formula & symmetry & system & theory & remark & result & measured \\
\hline
CaCu$_{2}$Zn$_{3}$ & P6/mmm, #191 & - & r²SCAN & - & interband ε2 (0.5 eV) 103; interband ε2 (0.75 eV) 49; interband ε2 (1 eV) 24; interband ε2 (1.25 eV) 16; interband ε2 (1.5 eV) 9.8; interband ε2 (2 eV) 6.9 & - \\
C$_{11}$H$_{17}$NO$_{4}$ & Cc, #9 & - & r²SCAN & - & r2SCAN gap without the coupling 5.17 eV & - \\
delta-GeS$_{2}$ & I4$_{1}$/acd, #142 & hydrogen in an interstitial position & HSE & - & transition level above valence band (+1/-1) 2.33 eV; transition level below conduction band (+1/-1) 1.02 eV & - \\
hexagonal BaTiO3 & P63/mmc & Ru substituting for Ti (site 1 of 2), 1 in 6 & PBEsol+SOC & - & net spin moment of the cell 1.987 μB; largest spin moment on one atom 1.308 μB; largest orbital moment on one atom, in size 0.061 μB & - \\
Rb$_{2}$Co(SO$_{4}$)$_{2}$·6H$_{2}$O Tutton's salt & - & - & r2SCAN+U and HSE06 & - & strongest infrared line 3330 cm-1; strongest infrared line's intensity 3251 km/mol; total infrared intensity 28442 km/mol; highest polar longitudinal frequency 3510 cm-1 & - \\
Ni$_{2}$MnAl & Fm$\bar{3}$m, #225 & (110) surface plane, terminated by Ni$_{2}$MnAl over Ni$_{2}$MnAl & r²SCAN & - & tensile surface stress averaged over directions 2.7 N/m & - \\
Ba$_{3}$CdTa$_{2}$O$_{9}$ & P$\bar{3}$m1, #164 & (01$\bar{1}$2) surface plane, terminated by half a plane of O over BaTa, from the bulk band edges & HSE & - & surface ionization energy 6.50 eV & - \\
MgTiN$_{2}$ & R$\bar{3}$m, #166 & at 3 GPa & MS-PBEl & - & volume 9.8 Å³/atom & - \\
ordered Cs$_{0.5}$K$_{0.5}$NaTe & P$\bar{3}$m1, #164 & (10$\bar{1}$0) surface plane, 13.9 Å film & WC & - & surface ionization energy 3.65 eV & - \\
Bi$_{12}$SiO$_{20}$ & I23, #197 & (100) surface plane, terminated by 2 O over Bi$_{2}$O$_{2}$, from the bulk band edges & HSE & - & surface ionization energy 6.42 eV & - \\
orthorhombic SiP & Cmc21 & Se on P's site, site 4a at 0 0.0 0.64, in the growth that favours it most & r2SCAN+rVV10 with HSE06 band edges & further charges may be stable & formation energy with Fermi level in mid gap 0.79 eV & - \\
ScAgZn$_{4}$ & F$\bar{4}$3m, #216 & - & r²SCAN & - & unscreened plasma energy of free electrons 4.90 eV; lowest plasmon 11.62 eV; plasmonic quality −ε1/ε2 at 633 nm 0.86; sunlight absorbed by an opaque piece 37 %; daylight through a 10 nm film 35 %; mean interband ε2 from 800 to 2500 nm 33 & - \\
1L-PtTeS/1L-WTeS & - & - & r2SCAN+rVV10 & - & binding energy 16.84 meV/Å²; spacing 3.222 Å; interface dipole 0.171 eV & - \\
Zr$_{6}$Rh$_{2}$N & P2$_{1}$/c, #14 & - & r²SCAN & - & resistivity times mean free path along worst axis 44.0 ×10⁻¹⁶ Ω m² & - \\
Cr$_{2}$Mn$_{3}$Ga & P4/mmm, #123 & - & r²SCAN & elastically unstable & density 6.52 g/cm³ & - \\
ordered BeSn$_{0.5}$Si$_{0.5}$SbAs & P1, #1 & - & MS1 & - & mean electron mass 0.28 m_e & - \\
TlAgMnCl4 & P21/m & - & r2SCAN+U+rVV10 & - & distance to the next valence band of its spin 0.14 eV & - \\
V5MoFe2 & I4/mmm & - & r²SCAN & - & bulk modulus 150 GPa & - \\
MnNi3Si8 & Pm-3m & double counting: fixed, bands: r2scan, kelvin: 600 & r2SCAN+DMFT at 600 K with a fixed double counting & - & magnetic ions' share of the states at the poorer edge of the gap by DMFT, taken as 0 if there is no gap or a wide band sets it 0.00 % & - \\
WIn2OF5 & I4mm & at 12 GPa & GGA-PBEsol & - & volume 13.4 Å³/atom & - \\
NiWO4 & P2/c & - & revPBE & - & lattice constant a 4.663 Å; lattice constant b 5.763 Å; lattice constant c 4.979 Å; cell angle β 90.17 degrees & a = 4.599, b = 5.664 Å (monoclinic wolframite, 300 K, powder XRD, on the paper's own axes) \\
LuAg$_{2}$ScO$_{4}$ & P$\bar{3}$m1, #164 & - & r²SCAN & - & field gradient Vzz (Ag) -19.7 ×10²¹ V/m²; field gradient's asymmetry (Ag) 0.00; field gradient Vzz (Lu) 16.6 ×10²¹ V/m²; field gradient's asymmetry (Lu) 0.00; quadrupole coupling size (Lu) 1400 MHz; highest NQR line (Lu) 300 MHz & - \\
cubic RuAl(100) on tetragonal Ca$_{4}$As$_{2}$O(001) & - & - & r2SCAN+rVV10 & - & shortest distance across 2.50 Å; interface dipole 1.56 eV & - \\
SrTaN$_{2}$ & R$\bar{3}$m, #166 & - & r²SCAN & - & density of states within about 0.2 eV of the Fermi level 0.344 states/eV per atom; mean Fermi velocity 5.666 10⁵ m/s; Drude plasma energy (mean over directions) 5.071 eV; Drude plasma energy (in the basal plane) 5.454 eV; Drude plasma energy (along c) 4.201 eV; resistivity times mean free path, ρλ (mean over directions) 12.21 10⁻¹⁶ Ω m² & - \\